* rhombohedral strontium titanate (space group R-3c): HSEsol cell volume per atom 11.5 Å^3/atom [experiment: SrTiO3 (Pm-3m): volume = 11.91 Å³/atom (diffraction)]
* monoclinic TiB3N4 (space group Pm): LDA cell volume per atom 7.5 Å^3/atom
* TiNbIr6 (space group P4/mmm): HSE06 cell volume per atom 14.4 Å^3/atom
* trigonal Ba2Sr (space group P-3m1): r2SCAN cell volume per atom 62.9 Å^3/atom
* tetragonal Sr4Ti4N7 (space group P-42m): r2SCAN cell volume per atom 15.6 Å^3/atom
* tetragonal Ag4Cu5 (space group I4/mmm): PBEsol cell volume per atom 13.7 Å^3/atom
* Pt3Ge (space group C2/m): r2SCAN cell volume per atom 15.4 Å^3/atom
* cubic CsVAs2 (space group Fd-3m): LDA cell volume per atom 34.6 Å^3/atom
* cubic Cs2NaCdF6 (space group Fm-3m): SevenNet-0 (machine-learned potential) cell volume per atom 19.3 Å^3/atom
* monoclinic MgMn3SeTe3 (space group C2): PBEsol cell volume per atom 28.2 Å^3/atom
* monoclinic ordered Mg0.5Hg0.5S (space group Cm), -1% biaxial strain in the (001) plane: LDA cell volume per atom 23.3 Å^3/atom
* orthorhombic Hf2AlSi2 (space group Immm), +0.8% biaxial strain in the (010) plane: PET-MAD-S 1.6 (machine-learned potential) cell volume per atom 16.7 Å^3/atom
* Ti2TaAl5 (space group Pmmm): r2SCAN cell volume per atom 15.9 Å^3/atom
* chalcopyrite BeSiN2 (space group I-42d): r2SCAN cell volume per atom 8.3 Å^3/atom [experiment: BeSiN2 (Pna21): volume = 8.36 Å³/atom (diffraction)]
* K2HgSnSe4 (space group I-42m), -3% biaxial strain in the (001) plane: HSE06 cell volume per atom 28.1 Å^3/atom [experiment: unstrained K2HgSnSe4 (I-42m): volume = 28.27 Å³/atom (diffraction)]
* trigonal Al4V2O9 (space group P-3c1): r²SCAN+U cell volume per atom 9.1 Å^3/atom
* monoclinic TiGeO4 (space group P2_1), 2 + 2 superlattice: r2SCAN (remark: doubtful) cell volume per atom 17.7 Å^3/atom
* tetragonal La5AgAl4 (space group P4/mmm): r2SCAN cell volume per atom 27.7 Å^3/atom
* Ba2Mg4AlSn3 (space group P-4m2): PET-OMat-S (machine-learned potential) cell volume per atom 29.0 Å^3/atom
* tetragonal ordered BaPbTa0.5Nb1.5O6 (space group I4mm): MACE-MPA-0 (machine-learned potential) cell volume per atom 14.1 Å^3/atom
* Rb2Pu2O7 (space group P21/c): r²SCAN+U cell volume per atom 17.3 Å^3/atom
* LaPd2Al (space group R-3m): optB88-vdW cell volume per atom 21.2 Å^3/atom
* orthorhombic triiron boride (space group Cmcm): r2SCAN cell volume per atom 9.9 Å^3/atom
* cubic Pt6GaSb (space group Fm-3m): r2SCAN cell volume per atom 15.8 Å^3/atom